Formula  Symmetry  Case  lab value  Functional  Cell volume per atom [Å³/atom]
InGa2AlSb4  I-42m  -  -  hybrid DFT (HSE06)  30.5
TlSn4S8  C2/m  -  -  r2SCAN+rVV10  27.9
Ca5 Ge3 O1  I4/mcm  -  -  DFT (r2SCAN)  24.5
Au4 Pd3 Ti1  Immm  -  -  DFT (r2SCAN)  16.2
RbKAuAs  Ama2  at 3 GPa  -  PET-OMAD-S (machine-learned potential)  27.0
Ag3 Al2 Co2  C2/m  (001) in-plane biaxial strain of -2.4%  -  DFT (PBEsol)  13.8
TiTaCu2  Fm-3m  -  -  PET-OMAD-S (machine-learned potential)  14.3
Ag2 Be1 Si1 Te4  I$\bar{4}$2m  spin-paired calculation  -  DFT (r2SCAN)  28.2
Cd2WMoN4  P-6m2  -  -  DFT (PBEsol)  11.2
Mg2 Te3 Zn1  Cc  -  -  r2SCAN+rVV10  31.6
damiaoite (PtIn$_{2}$)  -  -  volume 21.48 Å³/atom (diffraction)  hybrid DFT (HSE06)  21.9
Ga1 In1 La1 Mg2  I4mm  -  -  DFT (r2SCAN)  24.7